[HSE06] FrLi3Cl4 (Cmcm): calculated band gap = 6.54 eV
[GW (G0W0@r2SCAN)] elpasolite YNaCs2F6: calculated band gap = 11.42 eV
[WC+SOC] CuRh3 (P4/mmm, No. 123): calculated band gap = 0.00 eV
[r2SCAN] B6P (R-3m): calculated band gap = 2.67 eV; vs measured: band gap = 3.3 eV (boron carbide type, 300 K, indirect, E perpendicular to c, optical absorption)
[rev-vdW-DF2] TeSeO6 (R-3), +1.2% uniaxial strain along [0001]: calculated band gap = 0.57 eV
[r2SCAN] KYN4H8 (C2/c, No. 15): calculated band gap = 3.32 eV
[HSE06] NbGaO4 (C2/m, No. 12), +4.5% (001) biaxial strain: calculated band gap = 4.97 eV
[HSE06] ordered In0.5Ga0.5N (R3m, No. 160), under an applied pressure of 8 GPa: calculated band gap = 1.44 eV; vs measured: In0.5Ga0.5N (alloy, wurtzite, P63mc): band gap = 1.75 eV (film, 295 K, optical absorption)
[r2SCAN0] CuMg31O32 (P4/mmm): calculated band gap = 4.96 eV
[HSE06] ThPo2Cl2 (C2/m, No. 12): calculated band gap = 0.00 eV
[LDA] BeSrPH (P3m1, No. 156): calculated band gap = 1.26 eV
[HSE06] Ba2NiRuO6 (P63/mmc): calculated band gap = 0.00 eV